DFT results

PET-OMAD-S (machine-learned potential) gives BaTl2Se2O8 [No. 166] a volume per atom of 17 Å³/atom.
Experiment gives C30H28S2 (P-1) a volume of 9.23 Å³/atom (123 K, diffraction). r2SCAN+rVV10 gives C30H28S2 [P-1] a volume per atom of 10 Å³/atom.
r2SCAN predicts that Mg2Ir5BeB2 [No. 127] has a volume per atom of 12 Å³/atom.
r2SCAN gives Pd8InB [No. 148] a volume per atom of 15 Å³/atom.